We ran r2SCAN on GdIr2Si2 in P4/nmm and found that its small-sphere absorption in water over the 400–700 nm range is 17 μm²/μm³ and its small-sphere absorption in water over the 700–1350 nm range is 6.3 μm²/μm³.
We ran r2SCAN on Rb<sub>2</sub>Rh(NO<sub>3</sub>)<sub>5</sub>·H<sub>2</sub>O in P-1 and found that its elastic constant C<sub>11</sub> is 27.4 GPa, its elastic constant C<sub>12</sub> is 10.3 GPa, its elastic constant C<sub>13</sub> is 10.3 GPa, its elastic constant C<sub>22</sub> is 23.9 GPa, its elastic constant C<sub>23</sub> is 13.5 GPa and its elastic constant C<sub>33</sub> is 21.1 GPa.
When C<sub>2</sub>Hf<sub>2</sub>NZr in I4mm is calculated with PET-OMAD-S (machine-learned potential), the C<sub>44</sub> is 133.7 GPa, the ν<sub>VRH</sub> is 0.217, the longitudinal sound velocity v<sub>l</sub> (polycrystalline) is 6.377 km s⁻¹, the transverse wave speed c<sub>T</sub> in a polycrystalline solid is 3.836 km s⁻¹ and the Debye temperature derived from elastic moduli is 550.2 K.
When AcO<sub>4</sub>SrV in I4mm is calculated with r2SCAN+U shifted to the HSE06 gap, the calculated absorption threshold measured from the band-gap energy is 1.65 eV, the optical absorption edge at 10 μm⁻¹ (direct transitions only) is 4.61 eV, the direct optical absorption coefficient α at λ = 589 nm is 0.00 per μm and the ideal solar cell efficiency for a 0.5 μm thick absorber with direct absorption only is 1.4 %.
We ran r2SCAN on γ-O<sub>8</sub>P<sub>2</sub>Zn<sub>3</sub> and found that its calculated direct gap E<sub>g</sub>^dir is 4.41 eV.
We ran r2SCAN on AlInMgS<sub>4</sub> in I-4 and found that its bulk elastic modulus is 39 GPa.
As measured, KBO2 (R-3c) has a formation enthalpy of -981.6 kJ/mol (298.15 K). When KBO2 in R-3c is calculated with r2SCAN, the ΔH<sub>f</sub> is -2.47 eV atom⁻¹.
We ran r2SCAN on C<sub>2</sub>GaSbZr<sub>4</sub> in P-6m2 and found that its PDOS(E<sub>F</sub>) of zirconium 4d orbitals per eV per atom of Zr is 0.50, its PDOS(E<sub>F</sub>) of gallium 4s orbitals per eV per atom of Ga is 0.019, its PDOS(E<sub>F</sub>) of gallium 4p orbitals per eV per atom of Ga is 0.21, its PDOS(E<sub>F</sub>) of carbon 2p orbitals per eV per atom of C is 0.071, its PDOS(E<sub>F</sub>) of antimony 5s orbitals per eV per atom of Sb is 0.024 and its PDOS(E<sub>F</sub>) of antimony 5p orbitals per eV per atom of Sb is 0.57.
When O<sub>4</sub>Se<sub>4</sub>TiY<sub>4</sub> in C2/m is calculated with r2SCAN, the energy separation between the two highest valence bands is 0.07 eV.
When AgNiF3 in R-3c is calculated with HSE06, the calculated direct gap E<sub>g</sub>^dir is 4.17 eV.
We ran PBEsol on Au<sub>4</sub>InPd in C2/m and found that its mean atomic volume is 17.1 A^3/atom.
When hexagonal Ta<sub>2</sub>GaC (0001)/cubic SiGe (110) is calculated with r2SCAN+rVV10 (remark: this method failed a lab check: work of separation), the ideal work of separation is 3.86 J m⁻².
When AuMn<sub>4</sub>Pd<sub>5</sub> in C2/m is calculated with r2SCAN, the net magnetic moment μ is 0.00 μ_B/atom.
When perovskite NaO<sub>3</sub>Os is calculated with BEEF-vdW, the mean atomic volume is 11.2 A^3/atom.
We ran r2SCAN on Hg<sub>2</sub>Sr in P6/mmm and found that its occupation n_5d per Hg atom is 10 and its Hg 5d-band center vs. E<sub>F</sub> (occupied states) is -7.57 eV.
When the rhombohedral Bi<sub>2</sub>Te<sub>2</sub>S (0001)/hexagonal MoSe<sub>2</sub> (0001) heterojunction is calculated with r2SCAN+rVV10 with HSE06 band edges, the valence band discontinuity ΔE<sub>v</sub> (positive if higher in the film) is -0.0655 eV and the conduction band discontinuity ΔE<sub>c</sub> (positive if higher in the film) is -1.23 eV.
We ran r2SCAN on AgAu<sub>6</sub>Pd in Amm2 and found that its mean imaginary part of the interband dielectric function from 800 to 2500 nm is 13.
We ran r2SCAN with HSE06 band edges on a P-on-Si substitution in CaMgSi in Pnma (in the growth that favours it most) and found that its formation energy for E<sub>F</sub> in the middle of the band gap is 0.31 eV.
When Mg<sub>5</sub>Ni<sub>9</sub>P<sub>7</sub> in P-6 is calculated with r2SCAN, the DOS at the Fermi level is 0.48 per eV per atom.
We ran r2SCAN+rVV10 shifted to the HSE06 gap on Ag<sub>2</sub>SrTe<sub>2</sub> in Pnma and found that its refractive index n (λ → ∞) is 2.99, its optical dielectric constant is 8.96, its index of refraction at 589 nm is 3.53, its static electronic birefringence is 0.128, its optical birefringence at 589 nm is 0.922 and its optical absorption edge at 1 μm⁻¹ (direct transitions only) is 1.49 eV.
We ran r2SCAN on Fe<sub>3</sub>Ga in Immm and found that its saturation magnetic polarisation J<sub>s</sub> is 1.82 T and its electron spin polarisation at ε<sub>F</sub> is -35 %.
When O<sub>5</sub>Ti<sub>2</sub>V in C2/c (start: r²SCAN) is calculated with G0W0@r2SCAN, the spin splitting of the conduction band edge (r2SCAN+G0W0) is 0.00 eV and the VBM spin splitting from G0W0 with an r2SCAN starting point is 0.00 eV.
We ran r2SCAN on CoO<sub>5</sub>RuSr in C2/c and found that its Weiss temperature is -1030 K.
We ran r2SCAN+rVV10 and r2SCAN on Cl<sub>6</sub>Hg<sub>3</sub>Se<sub>2</sub>Zr in P2<sub>1</sub>/c and found that its Frohlich constant for electrons is 3.75, its E<sub>b</sub> (electron polaron) is 78 meV, its m*<sub>pol</sub> (electron) is 2.4 m_0, its Fröhlich polaron coupling constant for holes is 5.03, its polaronic binding energy of a hole is 106 meV and its mean polar LO phonon energy is 20 meV.
We ran r2SCAN with HSE06 band edges on the Ca self-interstitial in CaMg<sub>2</sub>N<sub>2</sub> in P-3m1 (in the growth that favours it most) (remark: further charges may be stable) and found that its formation energy for E<sub>F</sub> in the middle of the band gap is 4.00 eV.
We ran PET-OMat-S (machine-learned potential) on ordered MgS<sub>0.6</sub>Te<sub>0.4</sub> in Immm and found that its bulk elastic modulus is 58 GPa.
We ran r2SCAN with spin–orbit coupling on hole transport in CaSiZn in P6<sub>3</sub>/mmc (remark: The undoped crystal's own electrons and holes change the coefficient by 10 μV/K or more up to 10²⁰ per cm³ at 300 K, up to 10²⁰ at 600 K and up to 10²⁰ at 900 K, and the second set's often at heavier doping and lower temperature too. Those values, of which some even have their sign reversed, hang on the overlap, and on giving electrons and holes the same relaxation time. r2SCAN can close a real gap. HSE06 gives these bands no gap) and found that its S (300 K, doping 1e+18 cm⁻³) is -20 μV/K, its S (300 K, doping 1e+19 cm⁻³) is -19 μV/K, its S (300 K, doping 1e+20 cm⁻³) is -14 μV/K and its S (300 K, doping 1e+21 cm⁻³) is 14 μV/K.
We ran r2SCAN on La<sub>2</sub>N<sub>2</sub>Ni<sub>2</sub>SiSn in P4mm and found that its C<sub>33</sub> is 232.1 GPa, its C<sub>44</sub> is 73.07 GPa, its ν<sub>VRH</sub> is 0.305, its longitudinal sound velocity v<sub>l</sub> (polycrystalline) is 5.345 km s⁻¹, its transverse wave speed c<sub>T</sub> in a polycrystalline solid is 2.830 km s⁻¹ and its Debye temperature derived from elastic moduli is 368.6 K.
We ran RPA+ on HSE06's orbitals on migration of the Li interstitial in corundum Al<sub>2</sub>O<sub>3</sub> (q = +1) (remark: this method missed its lab check) and found that its E<sub>mig</sub> (within the (0 0 1) plane) is 2.70 eV.
In the lab, BaO3Zr (Pm-3m) shows a volume of 14.73 Å³/atom (diffraction). We ran rigid-ion Morse (force field) on cubic perovskite BaO<sub>3</sub>Zr and found that its mean atomic volume is 14.8 A^3/atom.
When P-3m1 Er2O2Se(01-11) on F-43m BN(110) is calculated with r2SCAN+rVV10 with HSE06 band edges (remark: 4f levels left out), the valence band discontinuity ΔE<sub>v</sub> (positive if higher in the film) is 1.52 eV and the conduction band discontinuity ΔE<sub>c</sub> (positive if higher in the film) is -1.29 eV.
We ran r2SCAN with spin–orbit coupling on hole transport in 3R-Se<sub>2</sub>W in R3m (remark: The undoped crystal's own electrons and holes change the coefficient by 10 μV/K or more up to 10¹⁸ per cm³ at 900 K, and the second set's often at heavier doping and lower temperature too. Those values hang on the gap, and on giving electrons and holes the same relaxation time. r2SCAN usually makes a gap too narrow. HSE06 gives these bands a gap of 1.36 eV) and found that its S (300 K, doping 1e+18 cm⁻³) is 474 μV/K, its S (300 K, doping 1e+19 cm⁻³) is 281 μV/K, its S (300 K, doping 1e+20 cm⁻³) is 129 μV/K and its S (300 K, doping 1e+21 cm⁻³) is 37 μV/K.